| compound | symmetry | system | theory | remark | result | observed |
|---|---|---|---|---|---|---|
| Sc3PtN | Pm-3m | - | r²SCAN | - | mean Bader atomic volume of scandium 10.7 Å^3; mean Bader atomic volume of platinum 36.5 Å^3; mean Bader atomic volume of nitrogen 13.4 Å^3 | - |
| K₅Te₃ | No. 87 | - | r2SCAN + spin-orbit coupling | - | spin splitting ΔEVB 0.00 meV; α (VB spin splitting) 0.00 eV Å; spin splitting of the conduction band 0.00 meV; linear spin-splitting coefficient of the conduction band 0.00 eV Å | - |
| NiPdP | No. 189 | - | r²SCAN | - | a-axis plasma energy 4.0 eV; plasma energy along the c axis 4.0 eV | - |
| CBrN | No. 129 | P = 1.5 GPa | vdW-DF3-opt1 | without LO-TO splitting | highest Γ-point phonon frequency 2207 1/cm | CBrN (Pmmn) at ambient pressure: highest zone-centre phonon 2190 cm⁻¹ (polycrystal, 78 K, Raman) |